First-principles data

According to anisotropic Eliashberg theory in PBEsol, orthorhombic CeRuRh intermetallic [Imma] has a superconducting temperature by anisotropic Eliashberg theory of 1.4 K.

At the r²SCAN+U level, tetragonal potassium vanadium chloride (K2VCl6) [I4/mmm] shows a density of 2.44 g/cm³ and an energy above competing phases of -51 meV/atom.

In experiments on unstrained Y (P63/mmc), the volume is 33.18 Å³/atom (diffraction). At the DFT (PBEsol) level, hcp Y [P63/mmc] (+1.5% biaxial strain in the (0001) plane) shows a volume of 32.0 Å³/atom.

Experiment gives TiC (Fm-3m) a superconducting temperature of 1.15 K. According to anisotropic Eliashberg theory in PBEsol, rock-salt TiC has a superconducting temperature by anisotropic Eliashberg theory of 0.0 K.

According to r²SCAN+U+rVV10, tetragonal rubidium chromium fluoride (RbCrF4) [P4/mbm] has a density of 4.05 g/cm³ and an energy above competing phases of 0 meV/atom.

At the r2SCAN meta-GGA level, tetragonal cadmium zinc telluride (CdZnTe2) [P-4m2] shows a density of 5.66 g/cm³, an energy above competing phases of 13 meV/atom and a cohesive energy of 2.33 eV/atom.

At the PBEsol+DMFT at 600 K, paramagnetic level, rhombohedral iron vanadium tungsten oxide (FeVWO7) [R3] (double counting: following, kelvin: 600) shows a paramagnet's gap by DMFT of 2.8 eV, a paramagnet's largest lasting local moment along one axis by DMFT of 4.7 μB and a largest instantaneous local moment along one axis by DMFT of 4.69 μB.

At the r²SCAN+rVV10 level, NaIn5Se4S4 [F-43m] shows a volume of 24.8 Å³/atom.

According to r2SCAN meta-GGA, tetragonal lithium magnesium platinum germanide (Li3MgPt2Ge2) [P-4m2] has a density of 8.47 g/cm³, an energy above competing phases of 0 meV/atom, a cohesive energy of 3.85 eV/atom and a states at Fermi level of 0.31 per eV per atom.

According to r2SCAN meta-GGA, tetragonal potassium platinum silicide (KPt2Si2) [I4/mmm] has a volume of 19.1 Å³/atom.

According to r2SCAN meta-GGA, K2Cu3FeS4 [P42/nnm] has a spin polarisation of a current along its best direction of 0.0 %, a largest altermagnetic splitting of 0.00 eV and a mean altermagnetic splitting of 0.000 eV.

According to DFT-LDA, Y5In3O12 [P1] (remark: doubtful: it includes the strain energy of another functional's geometry) has a formation energy of -3.17 eV/atom.

According to r2SCAN meta-GGA, ZrTaGe2 [Immm] has a density of states within about 0.4 eV of the Fermi level of 0.422 states/eV per atom.

According to r²SCAN+U+rVV10, trigonal MgTiSeCl3 [P-3m1] has a density of 3.17 g/cm³ and an energy above competing phases of 12 meV/atom.

According to PBEsol, harmonic, NiH [Fm-3m] (element: H) has a lowest optical phonon at Γ (negative if imaginary) by PBEsol of 603 cm⁻¹, a highest phonon at Γ without the LO shift by PBEsol of 603 cm⁻¹, a lowest phonon among the waves that double the cell (negative if imaginary) by PBEsol of 148 cm⁻¹, a most imaginary phonon (negative, or 0 if there is none) by PBEsol of 0 cm⁻¹, a top of the phonon spectrum by PBEsol of 969 cm⁻¹ and a mean phonon frequency by PBEsol of 464 cm⁻¹.

When unstrained ZnO (hexagonal, P63mc) is measured, the bulk modulus is 143 GPa (293 K, polycrystal average from single-crystal data). According to DFT (PBEsol), zinc-blende ZnO ((111)-plane biaxial strain: +2%) has a bulk modulus of 132 GPa.

According to DFT (PBEsol), tetragonal cesium indium selenide (CsInSe2) [I4/mcm] has a formation energy of -0.90 eV/atom.

At the r2SCAN meta-GGA level, cubic aluminum silicide (Al7Si) [Fm-3m] shows a density of 2.89 g/cm³, a cohesive energy of 3.65 eV/atom and a states at Fermi level of 0.388 per eV per atom.

According to r²SCAN, from the Fermi surface, orthorhombic Pa3Ru3Ga8 intermetallic [Immm] has a mean plasma frequency of 2.20 eV.

According to r²SCAN+rVV10, Ta6TeSe2 [C2/m] has a density of 12.60 g/cm³, an energy above competing phases of 7 meV/atom, a cohesive energy of 6.88 eV/atom and a states at Fermi level of 0.67 per eV per atom.

According to r2SCAN meta-GGA, cubic CaCu2Sn intermetallic [Fm-3m] has a density of 6.57 g/cm³, an energy above competing phases of 167 meV/atom, a cohesive energy of 3.49 eV/atom and a states at Fermi level of 0.23 per eV per atom.

According to r2SCAN meta-GGA, trigonal rubidium lithium aluminum fluoride (Rb2LiAlF6) [P-3m1] has a density of 3.63 g/cm³ and a cohesive energy of 4.64 eV/atom.

At the HSE06 hybrid DFT level, tetragonal rubidium silver telluride (RbAgTe) [I4_1md] shows a computed least direct gap of 1.21 eV.

At the EAM (force field) level, orthorhombic Fe2PtCo intermetallic [Pmmm] shows a lowest optical phonon at the zone centre (negative if imaginary) of 86.83 cm⁻¹.

At the r2SCAN meta-GGA level, orthorhombic EuNiAl4 intermetallic [Pmma] shows a density of 4.97 g/cm³, an energy above competing phases of 9 meV/atom, a cohesive energy of 4.02 eV/atom and a states at Fermi level of 0.26 per eV per atom.

In the lab, Ba3InS4Cl (I4/mcm) shows a volume of 27.93 Å³/atom (296 K, diffraction). According to r2SCAN meta-GGA, tetragonal Ba3InS4Cl [I4/mcm] has a volume of 28.5 Å³/atom.

At the r²SCAN+rVV10 level, rhombohedral lithium zinc tin antimonide (Li5ZnSnSb) [R3m] shows a density of 4.15 g/cm³, an energy above competing phases of 17 meV/atom and a cohesive energy of 2.53 eV/atom.

At the vdW-DF3-opt2 level, rhombohedral LaHBr [R-3m] shows a density of 5.11 g/cm³, an energy above competing phases of -21 meV/atom and a states at Fermi level of 0.20 per eV per atom.

According to r²SCAN+rVV10, beta-MnS [F-43m] has a density-of-states mass of the electrons of 1.09 mₑ, an electron mass in the lightest direction of 1.12 mₑ, an electron mass in the heaviest direction of 1.12 mₑ, an electrons' distance to the next band at their edge of 0.81 eV, a density-of-states mass of the holes of 8.86 mₑ and a hole mass in the lightest direction of 3.77 mₑ.

At the r2SCAN meta-GGA level, Mn3FeSi [P213] shows a density of 6.42 g/cm³, a cohesive energy of 3.98 eV/atom and a states at Fermi level of 0.44 per eV per atom.

According to DFT (PBEsol), tetragonal BaAgSF [P4/nmm] has an elastic constant C13 of 47.78 GPa, an elastic constant C33 of 78.36 GPa, an elastic constant C44 of 34.68 GPa, a Poisson's ratio (Hill average) of 0.300, a longitudinal speed of sound in a polycrystal of 4.049 km/s and a transverse speed of sound in a polycrystal of 2.166 km/s.

At the RPBE+D3 level, zinc-blende ZnS (+2.25% [001]/[110] shear strain) shows an energy relative to the unstrained cell of 1.367 meV/atom and a shear stress of 1.019 GPa.